DFT results

[r2SCAN meta-GGA] Ti2Pt2In (P4/mbm): calculated electronic band gap Eg with SOC included = 0.00 eV
[r2SCAN meta-GGA] BaAg2Sn2 (I4/mmm): mass density = 7.25 g/cm^3; vs expt.: density 7.47 g/cm³ (ThCr2Si2 type, X-ray density, X-ray diffraction)
[r²SCAN+rVV10] film of orthorhombic AgCuS (010) on orthorhombic Sr3P4 (100): shortest distance across the interface = 2.23 Å
[HSE06 hybrid DFT] Ba2IrNiZn6(11-20) slab (No. 166), 13.2 Å film: calculated Eg = 0.00 eV
[DFT (PBEsol)] Ta2Pd (No. 69) (remark: without LO-TO splitting): ω_max(Γ) = 175 cm^-1
[r²SCAN+U] Ca2TiReO6 (No. 11): E_above_hull = 17 meV/atom, mass density = 5.95 g/cm^3, SOC-corrected formation energy = -2.928 eV per atom
[r²SCAN+rVV10] Ca5In2Sb6 (No. 55), at 600 K: frequency below which phonons contribute 50% of κL = 35 cm^-1, frequency below which phonons contribute 90% of κL = 90 cm^-1
[DFT (PBEsol)] LiLaS2 (No. 166): softest optical mode frequency at q = 0 (negative if unstable) = 137.3 cm^-1
[r²SCAN + spin-orbit coupling] TbSF (No. 129), conduction electrons: max. power factor/τ (T = 300 K) = 3.1 ×10¹⁰ W/(m K² s), max. power factor/τ (T = 600 K) = 8.7 ×10¹⁰ W/(m K² s), max. power factor/τ (T = 900 K) = 16 ×10¹⁰ W/(m K² s)
[HSE06 hybrid DFT] MoSn2 (No. 140): softest optical mode frequency at q = 0 (negative if unstable) = 106.9 cm^-1
[r2SCAN meta-GGA] Pd2AuGe4 (No. 166): Pd 4d orbital occupancy per atom = 9.2, EF-referenced center of mass of the occupied Pd 4d partial DOS = -4.05 eV, Au 5d orbital occupancy per atom = 9.5, EF-referenced center of mass of the occupied Au 5d partial DOS = -5.22 eV, Ge 4s orbital occupancy per atom = 1.6, EF-referenced center of mass of the occupied Ge 4s partial DOS = -8.48 eV
[r²SCAN+rVV10 with HSE06 band edges] TeSe2 (No. 166), Li interstitial, in the growth that favours it most: defect formation energy E^f for a mid-gap Fermi level = 0.15 eV
[r²SCAN+rVV10 shifted to the HSE06 gap] C20H23N3O6S2 (P1): calculated onset–gap separation (E_onset − E_gap) = 0.12 eV, direct absorption onset at α = 10 μm⁻¹ = 2.24 eV, direct absorption coefficient at 589 nm = 0.00 per μm, ideal solar cell efficiency for a 0.5 μm thick absorber with direct absorption only = 16.0 %
[r2SCAN meta-GGA] MnPd4Au7 (No. 2): d ln M/d ln V = 0.18, bulk modulus of elasticity = 159 GPa
[perturbation theory (r²SCAN)] Cu2AuVSe4 (No. 112): ion-clamped dielectric constant passed to AMSET = 8.2
[TM] wurtzite InAs (P63mc), +6.75% shear strain between [0001] and [1-100] (remark: doubtful: the gap is so narrow that the bands may be crossed or inverted): calculated lowest direct bandgap = 0.127 eV; vs expt.: InAs (wurtzite, P63mc): band gap 0.48 eV (nanostructure, 10 K, polarized photocurrent spectroscopy)